Simulation summary

Calculations on Ru$_2$CaSe$_5$ [Pc] with DFT (r2SCAN) yield a ΔH$_f$ of -0.76 eV per atom.
With rVV10, we obtain for Zr2Sn2S7Se [Pm] a ΔH$_f$ of -1.01 eV per atom.
With DFT (r2SCAN), we obtain for Co2PdPt2 [C2/m] a ΔH$_f$ of -0.07 eV per atom.
With LAK, we obtain for rock-salt NaF [Fm-3m] a ΔH$_f$ of -3.06 eV per atom. As measured, it has a formation enthalpy of -136 kcal/mol (rock-salt).
Calculations on SnTiPb$_2$O$_6$ [Fm$\bar{3}$m] with r²SCAN+rVV10 yield a ΔH$_f$ of -2.11 eV per atom.
With r²SCAN+rVV10, we obtain for Sn$_{15}$Al$_3$NaK$_2$ [P1] a ΔH$_f$ of -0.10 eV per atom.
Calculations on Al$_5$NP$_4$ [I$\bar{4}$] with hybrid DFT (HSE06) yield a ΔH$_f$ of -0.80 eV per atom.
Calculations on SrAgTl$_2$Br$_5$ [Cmc2$_1$] with r²SCAN+rVV10 yield a ΔH$_f$ of -1.31 eV per atom.
With DFT (r2SCAN), we obtain for Sc$_2$CuO$_4$ [P2$_1$/c] a ΔH$_f$ of -2.91 eV per atom.
Calculations on CsCl-type RuTi with DFT (PBEsol) yield a ΔH$_f$ of -0.75 eV per atom. When RuTi (Pm-3m) is measured, the formation enthalpy is -154 kJ/mol (calorimetry).
With r²SCAN+U, we obtain for V$_2$RuO$_6$ [P2$_1$/c] a ΔH$_f$ of -2.03 eV per atom.
With DFT (LDA), we obtain for SnSi2 [C2/m] (remark: doubtful: it includes the strain energy of another functional's geometry) a ΔH$_f$ of 0.09 eV per atom.
Calculations on PdRb$_3$F$_5$ [P4/mbm] with DFT (r2SCAN) yield a ΔH$_f$ of -2.48 eV per atom.
With DFT (r2SCAN), we obtain for MnMoV$_6$ [P4/mmm] a ΔH$_f$ of -0.06 eV per atom.
With rev-vdW-DF2, we obtain for Sn$_4$Cs$_4$Br$_5$Cl$_7$ [Pm] a ΔH$_f$ of -1.61 eV per atom.
Calculations on Fe$_5$WTa$_6$ [Cmmm] with DFT (r2SCAN) yield a ΔH$_f$ of -0.03 eV per atom.
Calculations on ZrK$_2$H$_6$ [Ama2] with DFT (r2SCAN) yield a ΔH$_f$ of -0.42 eV per atom.
With TPSS, we obtain for In$_2$CoSr$_2$O$_6$ [C2/m] (remark: doubtful: it includes the strain energy of another functional's geometry) a ΔH$_f$ of -1.59 eV per atom.
Calculations on Zn$_9$Au$_3$Y$_2$ [Cmcm] with DFT (r2SCAN) yield a ΔH$_f$ of -0.42 eV per atom.
Calculations on Nb5GaP2 [I4/mcm] with DFT (r2SCAN) yield a ΔH$_f$ of -0.81 eV per atom.
Calculations on C$_{24}$H$_{38}$N$_2$O$_4$ [P$\bar{1}$] with r²SCAN+rVV10 yield a ΔH$_f$ of -0.26 eV per atom.
With r²SCAN+D3(BJ), we obtain for CdTa$_2$O$_6$ (cadmium metatantalate) [Imm2] (remark: doubtful: it includes the strain energy of another functional's geometry) a ΔH$_f$ of -2.71 eV per atom.
Calculations on Al$_5$PtTaTi [Pmm2] with r²SCAN+rVV10 yield a ΔH$_f$ of -0.51 eV per atom.
With MACE-MPA-0 (machine-learned potential), we obtain for GaRbGeBr$_2$Cl$_4$ [C2] a ΔH$_f$ of -1.24 eV per atom.
Calculations on NiCaSi$_2$ [R3m] with hybrid DFT (HSE06) yield a ΔH$_f$ of -0.52 eV per atom.
Calculations on PdLaSi$_2$ [Cmcm] with PET-OMAD-S (machine-learned potential) yield a ΔH$_f$ of -0.91 eV per atom.
With DFT (r2SCAN), we obtain for Cu$_3$Zr$_2$ [P4/nmm] a ΔH$_f$ of -0.12 eV per atom.
With r²SCAN+rVV10, we obtain for Zn$_3$CdTe$_4$ [I$\bar{4}$2m] a ΔH$_f$ of -0.52 eV per atom.
Calculations on Ir$_2$HfTi [P4/mmm] with SevenNet-l3i5 (machine-learned potential) yield a ΔH$_f$ of -0.87 eV per atom.
With PBE+U, we obtain for Fe$_2$LuO$_4$ [R$\bar{3}$m] a ΔH$_f$ of -2.39 eV per atom.
Calculations on Zn$_2$AuNi$_3$ [P4/mmm] with DFT (r2SCAN) yield a ΔH$_f$ of -0.12 eV per atom.
With r²SCAN+U, we obtain for CsRbUCl6 [P-31c] a ΔH$_f$ of -2.22 eV per atom.